Formula	Space group	System	Method	Remark	Result	experimental value
Zr2TaRu5Si2	P4/mbm	-	r2SCAN meta-GGA	-	absorption cross section per unit volume of a small sphere in water from 400 to 700 nm 7.2 μm²/μm³; absorption cross section per unit volume of a small sphere in water from 700 to 1350 nm 2.8 μm²/μm³	-
MgScZr	P4/nmm	-	DFT (PBEsol)	-	electronic DOS in a window of about ±0.2 eV centered on the Fermi energy 0.884 states/eV per atom; VRH shear modulus G 33.89 GPa; Young's modulus (Voigt–Reuss–Hill average) 85.51 GPa; elastic modulus C11 120.2 GPa; elastic modulus C12 15.91 GPa; elastic modulus C13 45.07 GPa	-
zirconium dialuminide	P6222	-	r²SCAN+SOC	-	volume per atom 19.3 Å3/atom	-
MgPdZn6	C2/m	-	r2SCAN meta-GGA	-	CIE L* 88; CIE a* -1; b* value -1; CIELAB chroma 1	-
iron diboride	Pnma	temperature: 300	r2SCAN meta-GGA	-	lattice thermal conductivity κ_L in the c direction at 300 K from the phonon BTE with the r2SCAN functional 51.65 W m⁻¹ K⁻¹	-
B1 sodium hydride	-	-	r²SCAN+rVV10	-	bulk modulus K 25 GPa	bulk modulus 19.4 GPa (powder, high-pressure X-ray diffraction)
Cs2NaErCl6	Fm-3m	-	r²SCAN+rVV10	-	E_form -2.55 eV/atom	formation enthalpy -2405 kJ/mol, or -2.493 eV/atom (ideal cryolite (elpasolite), cubic, single crystal, 298 K, solution calorimetry with thermochemical cycle)
lithium ditungstate	P-1	interstitial lithium (Li_i)	r²SCAN with HSE06 band edges	-	donor level (0/+) above E_v 4.10 eV; donor level (0/+) below E_c 1.01 eV	-
La8IrSe4S3	R-3m	-	r²SCAN+rVV10	-	La 5d contribution to N(E_F) in states per eV per La atom 0.77; La 4f contribution to N(E_F) in states per eV per La atom 0.099; Ir 5d contribution to N(E_F) in states per eV per Ir atom 0.080; Se 4p contribution to N(E_F) in states per eV per Se atom 0.047; S 3p contribution to N(E_F) in states per eV per S atom 0.042	-
Mo2S3/SiGe(110) Schottky junction	-	-	r2SCAN meta-GGA	-	interface energy E_int 0.66 J/m2	-
MgHgAs8	P21	-	r2SCAN meta-GGA	-	E_form -0.12 eV/atom	-
monoclinic lithium nitridoborate	-	oxygen dopant on a nitrogen site (ON), site 4e at 0.49 0.2 0.13	HSE06 hybrid DFT	-	donor level (0/+) above E_v 3.40 eV; donor level (0/+) below E_c 1.30 eV; acceptor level (-/0) above E_v 3.55 eV; acceptor level (-/0) below E_c 1.15 eV	-
strontium hexafluorozirconate	Fm-3m	-	r2SCAN meta-GGA	-	number of electrons in occupied 4d states per Zr atom 1.5; occupied Zr 4d band centre relative to the VBM -1.89 eV; number of electrons in occupied 2p states per F atom 5.6; occupied F 2p band centre relative to the VBM -0.90 eV	-
CuCrF5	C2/m	-	HSE06 hybrid DFT	-	computed direct gap E_g^dir 4.26 eV	-
CdP2	I4122	-	r2SCAN meta-GGA	-	m*_DOS (electrons) 0.50 m₀; conduction-band effective DOS at 300 K 8.9e+18 cm⁻³; energy of the next conduction band above the lowest one 1.77 eV; hole effective mass m_h* 0.56 m₀; effective hole mass for density of states calculations 0.95 m₀; effective density of states in the valence band at 300 K 2.3e+19 cm⁻³	-
Ba6Bi2NS	Fm-3m	-	r²SCAN+rVV10	-	number of electrons in occupied 2p states per N atom 4.8; N 2p-band center vs. E_F (occupied states) -2.33 eV; number of electrons in occupied 3p states per S atom 5.3; S 3p-band center vs. E_F (occupied states) -4.30 eV	-
Tl2Cd2TeO6	C2/m	-	r2SCAN meta-GGA	-	energy above the convex hull 38 meV per atom; E_coh per atom 3.45 eV/atom; density 7.80 g/cm3; heat of formation with spin-orbit effects included -1.084 eV/atom	-
Co3AsP	Pnma	-	r²SCAN+rVV10	-	magnetization M 0.00 μ_B/atom	-
P213 RhSi(100) on P63mc CdSe(11-20)	-	-	r²SCAN+rVV10	this method failed a lab check: work of separation	work of separation 0.86 J/m2	-
tetragonal potassium hydrogen difluoride	-	-	r²SCAN shifted to the HSE06 gap	-	long-wavelength refractive index 1.37; ε_∞ 1.88; real part of the complex refractive index at 589 nm 1.37; long-wavelength Δn 0.020; birefringence at 589 nm 0.020; Abbe number (ν_d) 130	refractive index 1.342 (single crystal, at 589 nm, along c)
Tl2HgMnBr6	P-1	-	r²SCAN+U+rVV10	-	effective mass of electrons 0.71 m₀	-
CuMoF6	P-1	-	HSE06 hybrid DFT	-	largest magnitude of the magnetisation integrated over one Mo-centred atomic sphere 1.06 μB; largest magnitude of the magnetisation integrated over one Cu-centred atomic sphere 0.82 μB	-
Dy2Cu(SO4)2(TeO3)2	P-1	(010) surface, ending in O over O and Te, from the bulk band edges	HSE06 hybrid DFT	4f levels left out	surface electron affinity 4.01 eV	-
LiInF4	Pbcn	-	r2SCAN meta-GGA	-	principal EFG component V_zz at the Li site -0.06 ×10²¹ V/m²; EFG asymmetry parameter η at the Li site 0.71; absolute value of the nuclear quadrupole coupling constant of lithium 0.058 MHz; max. NQR freq. (Li) 0.031 MHz; principal EFG component V_zz at the In site 5.94 ×10²¹ V/m²; EFG asymmetry parameter η at the In site 0.63	-
MgTaCoIr	F-43m	-	r2SCAN meta-GGA	-	elastic constant C11 290 GPa; elastic constant C12 151 GPa; elastic constant C44 125 GPa	-
AlTc3O12	R3c	-	r2SCAN meta-GGA	-	energy above the convex hull 0.0 meV per atom; E_coh per atom 5.26 eV/atom; density 3.17 g/cm3	-
AuZnIn	F-43m	-	DFT (PBEsol)	without LO-TO splitting	highest Γ-point phonon frequency 145 1/cm	-
Tl2PaU2Se6	C2/m	-	r²SCAN+rVV10	-	m_h* along a 8.2 m₀; hole effective mass along [010] 11 m₀	-
BaAg2Au	R3m	-	r2SCAN meta-GGA	metallic, and in good metals electrons carry most of the heat	K/G 2.48; longitudinal sound velocity 2.96 km/s; sound velocity v_T (shear mode) 1.52 km/s; mean sound velocity v_m 1.70 km/s; T_D 169 K; κ_min 0.37 W m⁻¹ K⁻¹	-
β-AlIn0.5Ga0.5O3/β-Al0.25In0.5Ga1.25O3 on β-AlIn0.5Ga0.5O3(001)	-	-	a dielectric-dependent hybrid + spin-orbit coupling	-	E_c(β-Al0.25In0.5Ga1.25O3) - E_c(β-AlIn0.5Ga0.5O3) -0.259 eV; computed energy gap of β-AlIn0.5Ga0.5O3 5.13 eV; computed energy gap of β-Al0.25In0.5Ga1.25O3 4.66 eV	-
WMo2S3Se3	P3m1	neutral selenium vacancy (VSe) (site 2 of 3), 36-atom cell, from the pure elements	r²SCAN+D3(BJ)-ATM	-	ΔE_f 2.89 eV	-
Sr3Rh2Bi4	C2/m	-	r²SCAN+rVV10	-	computed band-gap energy (incl. SOC) 0.00 eV	-